r2SCAN run on MgNb2Si2 in P4/mbm, no spin finished: K0 = 152 GPa
LDA run on 2H-zinc sulfide, +0.75% equibiaxial strain in (0001) finished: wavenumber of the lowest-lying optical phonon at the Brillouin zone centre (negative if imaginary) = 71.29 cm-1
PBE run on Na2CdO2 in Ibam finished: heat of formation = -1.15 eV atom⁻¹
r2SCAN run on trigonal CrSe2O6 in No. 147 finished: heat of formation = -1.14 eV atom⁻¹
PET-OMAD-S (machine-learned potential) run on full-Heusler Ga2IrLi, external pressure of 6 GPa finished: volume per atom = 13.0 A^3/atom; vs observed: Ga2IrLi (Fm-3m) at ambient pressure: volume = 13.53 Å³/atom (diffraction)
PBEsol run on rhombohedral ordered GaP0.75As0.25 in No. 160 (remark: without LO-TO splitting) finished: ω_max(Γ) = 374 cm-1
LDA run on trigonal AlBNP in No. 156 finished: theoretical minimum direct band gap = 1.375 eV
PBEsol+DMFT at 600 K with a fixed double counting run on ZrTiFe2Sb2 in P-4m2, double counting: fixed, kelvin: 600 finished: magnetic-ion contribution to the states at the poorer edge of the DMFT gap (0 if there is no gap or a wide band sets it) = 0.0 %
PBE run on CoO2H in P63/mmc finished: volume per atom = 7.8 A^3/atom; vs observed: volume = 7.77 Å³/atom (diffraction)
r2SCAN run on tetragonal Rh2TcH2 in No. 139 finished: net magnetic moment μ = 0.00 μB/atom
r2SCAN+D4 run on tetragonal ordered ZnSe0.5Te0.5 in No. 115, -2.4% equibiaxial strain in (001) finished: volume per atom = 24.7 A^3/atom
PET-MAD-S 1.6 (machine-learned potential) run on hexagonal niobium carbide (NbC) in No. 194, lattice fixed to that of NbN finished: elastic modulus C44 = 198.6 GPa, Poisson's ratio νH in the Hill approximation = 0.205, longitudinal sound speed in the polycrystalline material = 8.814 km/s, S-wave velocity of the polycrystalline material = 5.366 km/s, θD from the mean sound velocity = 800.4 K; vs observed: unstrained NbC (Fm-3m): Debye temperature = 742 K (from elastic constants, per gram-atom basis, average or preferred value); unstrained NbC (fcc, Fm-3m): Poisson's ratio = 0.21